Calculated properties

tetragonal In2Pd2Y (space group No. 129) by r2SCAN meta-GGA → volume-specific absorption cross-section σ_abs/V of a small sphere in H₂O (400–700 nm) 24 μm²/μm³, volume-specific absorption cross-section σ_abs/V of a small sphere in H₂O (700–1350 nm) 4.9 μm²/μm³
GaBiSbInO6 (space group R3), at 2 GPa by r2SCAN meta-GGA → lowest zone-center optical phonon frequency (negative if imaginary) 83.72 cm-1, relative permittivity ε_r (electronic contribution, averaged over directions) 5.036, mean long-wavelength refractive index 2.244, optical anisotropy Δn (n_e − n_o) -0.085
monoclinic Al10Cu2MoFeLa2 (space group No. 5) by DFT (PBEsol) → V/N 17.7 Å3/atom
monoclinic ScAcGeO5 (space group No. 15) by r2SCAN meta-GGA → electron eff. mass (19° off the (100) normal) 0.42 m0, electron mass parallel to the b-axis 0.43 m0, effective mass of electrons at an angle of 19° to the crystallographic c axis 0.53 m0
Ta5GeB2 (space group I4/mcm) by r2SCAN meta-GGA → DOS at the Fermi level 0.30 per eV per atom
K2Th2As3 (space group R-3m) by rev-vdW-DF2 → interlayer sliding barrier 0.21 meV/Å^2, energy barrier for interlayer sliding at the more resistant gap if two exist 0.21 meV/Å^2
orthorhombic Zn2MgLa6 (space group No. 71) by r2SCAN meta-GGA → Drude plasma energy ħΩ_p 1.89 eV, √⟨v_F²⟩ 1.85 ×10⁵ m/s, ρ·λ 27.7 ×10⁻¹⁶ Ω m², minimum plasma energy ħω_p 1.85 eV, largest principal value of ω_p 1.92 eV, ρ_0λ along the best axis 26.1 ×10⁻¹⁶ Ω m²
rhombohedral Pt3Ca2O8 (space group No. 166) by r2SCAN meta-GGA → convex hull distance ΔE_hull 0.0 meV atom⁻¹, cohesive energy of the solid 4.92 eV atom⁻¹, mass per unit volume 7.67 g/cm³, spin-orbit-corrected formation energy per atom -1.564 eV atom⁻¹
monoclinic Na3SbO4 (space group No. 13), mobile holes (h⁺) by HSE06 + spin-orbit coupling (remark: The holes are so heavy that they may hop rather than move in bands, which the calculation assumes) → maximum S²σ/τ at 300 K 19 ×10¹⁰ W/(m K² s), maximum S²σ/τ at 600 K 17 ×10¹⁰ W/(m K² s), maximum S²σ/τ at 900 K 16 ×10¹⁰ W/(m K² s)
rhombohedral Mo2PtCuS6 (space group No. 166) by r²SCAN+rVV10 → theoretical E_g 0.00 eV
Zr0.48Ti0.21Ga0.16Al0.15O1.85 glass by r²SCAN+rVV10 (remark: a learned potential made the glass) → electronic dielectric constant 4.41, static dielectric constant 18.9
BaP15 (space group P-1) by r²SCAN+rVV10 → C24 10.7 GPa, C25 -4.1 GPa, C26 41.0 GPa, C34 -1.0 GPa, C35 3.0 GPa, C36 0.3 GPa
tetragonal Ga4GeSb2Se (space group No. 121), temp. 600 K by r²SCAN+rVV10 → lattice contribution to the thermal conductivity along a within one grain of size 100 nm 2.9 W/m·K, lattice thermal conductivity along the b axis within a single 100 nm grain 2.9 W/m·K, c-axis lattice thermal conductivity of a single 100 nm grain 2.5 W/m·K
hexagonal niobium diboride (10-11)/X1-La2SiO5(010) interface by r²SCAN+rVV10 (remark: this method failed a lab check: work of separation) → ideal work of separation (W_sep) 0.979 J/m^2
Heusler Co2MnGe(110)/tetragonal copper aluminum diselenide (110) interface by r²SCAN+rVV10 with HSE06 band edges (remark: this method failed a lab check: a barrier's change between two metals on one substrate) → electron injection barrier 0.452 eV, hole injection barrier 1.86 eV
tetragonal HfCrN2 (space group No. 141) by r2SCAN meta-GGA → nearest-neighbour bond length d(Cr–N) 2.12 Å, nearest-neighbour bond length d(Hf–N) 2.20 Å
trigonal Mo2GdTlO8 (space group No. 164), 155Gd Mössbauer spectrum by r2SCAN meta-GGA → isomer shift δ at the Gd site referred to a source embedded in SmPd3 0.53 mm/s, electric quadrupole interaction parameter eQV_zz for gadolinium -4.19 mm/s, EFG tensor eigenvalue V_zz for Gd -9.53 ×10²¹ V/m², Gd quadrupolar asymmetry parameter η_Q 0.00
L12 Pt3Fe (space group No. 221) by r2SCAN meta-GGA → Raman scattering efficiency of the most intense mode 0 ×10⁻⁹ per cm per sr, combined scattering efficiency of all Raman-active modes 0 ×10⁻⁹ per cm per sr
KLi4Pd3F12 (space group Im-3) by r2SCAN meta-GGA (remark: without LO-TO splitting) → highest-frequency Γ mode without LO–TO splitting 523 cm-1
tetragonal CoTi2 (space group No. 139), ε_[110] = +1.2%, uniaxial by HSE06 hybrid DFT → V/N 14.9 Å3/atom [measured: unstrained CoTi2 (Fd-3m): volume = 12.70 Å³/atom (diffraction)]
CaGeO2(OH)2 (space group Cc) by r2SCAN meta-GGA → Ge 4s orbital occupancy per atom 0.6, VBM-referenced center of mass of the occupied Ge 4s partial DOS -6.87 eV, Ge 4p orbital occupancy per atom 1.0, VBM-referenced center of mass of the occupied Ge 4p partial DOS -3.76 eV, O 2p orbital occupancy per atom 5.1, VBM-referenced center of mass of the occupied O 2p partial DOS -2.27 eV
Zn2WO4 (space group Imm2) by r2SCAN meta-GGA → mass per unit volume 8.12 g/cm³, E_compound − E_competing phases 74 meV atom⁻¹, cohesive energy of the solid 4.96 eV atom⁻¹
molybdenum diselenide monolayer/nickel monoaluminide (110) by r²SCAN+rVV10 with HSE06 band edges (remark: this method failed a lab check: a barrier's change between two contacts, against spectra) → electron injection barrier 0.678 eV, hole injection barrier 1.128 eV
Ba3PtAl10O20 (space group C2/m) by r2SCAN meta-GGA → average on-site harmonic force constant for barium 102 N/m, average on-site harmonic force constant for platinum 817 N/m, average on-site harmonic force constant for aluminum 417 N/m, average on-site harmonic force constant for oxygen 277 N/m